DFT results

DFT-r2SCAN run on monoclinic ScInF4 (scandium indium fluoride) (#15) finished: formation energy from the elements = -3.4 eV per atom
MACE-MPA-0 (machine-learned potential) run on rhombohedral ZnB2SiO6 (#148) finished: formation energy from the elements = -2.4 eV per atom
PBEsol+SOC run on PbSnZnSe3 (I4mm) (remark: doubtful: it includes the strain energy of another functional's geometry) finished: formation energy from the elements = -0.4 eV per atom
PET-OMat-S+D3(BJ) (machine-learned potential) run on Cd3Mg3S2Te4 (Pm) finished: formation energy from the elements = -0.7 eV per atom
DFT-r2SCAN run on orthorhombic MgSn2O2(PO4)2 (#43) finished: formation energy from the elements = -2.2 eV per atom
DFT-r2SCAN run on orthorhombic SrMgSn2Se4 (strontium magnesium tin selenide) (#74), Imma configuration, 46% heteroatomic pairs finished: formation energy from the elements = -1.1 eV per atom
DFT-PBEsol run on tetragonal BaPd2Au4 intermetallic (#139) finished: formation energy from the elements = -0.4 eV per atom
DFT-r2SCAN run on hexagonal Y5Sb3 (yttrium antimonide) (#193) finished: formation energy from the elements = -1.1 eV per atom [experimental value: formation enthalpy = -888.4 kJ/mol (powder, high-temperature direct synthesis calorimetry)]